Simulation summary

compound, space group, method, result, measured
In11MgSr, "C2/m, #12", r2SCAN, convex hull distance ΔE_hull 57 meV atom⁻¹; cohesive energy (E_coh) 2.43 eV atom⁻¹; N(EF) 0.40 per eV per atom; γ_band 12.2 mJ/(mol K²); crystallographic density Dx 6.45 g/cm3, -
Rh3MoMg2, "P4/mmm, #123", r2SCAN, convex hull distance ΔE_hull 69 meV atom⁻¹; cohesive energy (E_coh) 4.58 eV atom⁻¹; N(EF) 0.66 per eV per atom; γ_band 9.30 mJ/(mol K²); crystallographic density Dx 8.58 g/cm3, -
MnP-type nickel monosilicide (NiSi), -, PBEsol+DMFT, γ 1.174 mJ/(mol K²), Sommerfeld coefficient 1.73 mJ/(mol K²)
Au7As, "Fm-3m, #225", r2SCAN, convex hull distance ΔE_hull 130 meV atom⁻¹; cohesive energy (E_coh) 3.23 eV atom⁻¹; N(EF) 0.29 per eV per atom; γ_band 5.44 mJ/(mol K²); crystallographic density Dx 17 g/cm3; formation enthalpy with spin-orbit coupling 0.127 eV atom⁻¹, -
Bi2EuO4I, "P4/mmm, #123", r2SCAN, vibrational contribution to the entropy at 50 K 32.8 J/(mol K); vibrational contribution to the entropy at 100 K 85.6 J/(mol K); vibrational contribution to the entropy at 200 K 172.8 J/(mol K); vibrational contribution to the entropy at 298 K 238.4 J/(mol K); vibrational contribution to the entropy at 600 K 367.2 J/(mol K); vibrational contribution to the entropy at 1000 K 467.2 J/(mol K), -
Pd6ZrSi4, "P-6m2, #187", r2SCAN, convex hull distance ΔE_hull 33 meV atom⁻¹; cohesive energy (E_coh) 5.17 eV atom⁻¹; N(EF) 0.47 per eV per atom; γ_band 12.2 mJ/(mol K²); crystallographic density Dx 8.52 g/cm3, -
Al8Ag3Y3, "Immm, #71", r2SCAN, convex hull distance ΔE_hull 24 meV atom⁻¹; cohesive energy (E_coh) 3.96 eV atom⁻¹; N(EF) 0.30 per eV per atom; γ_band 9.9 mJ/(mol K²); crystallographic density Dx 4.95 g/cm3, -
Ba3CoC3N3, "P63/m, #176", r2SCAN, heat capacity Cv at 50 K 63 J/(mol K); heat capacity Cv at 100 K 113 J/(mol K); heat capacity Cv at 200 K 161 J/(mol K); heat capacity Cv at 298 K 187 J/(mol K); heat capacity Cv at 600 K 220 J/(mol K); heat capacity Cv at 1000 K 236 J/(mol K), -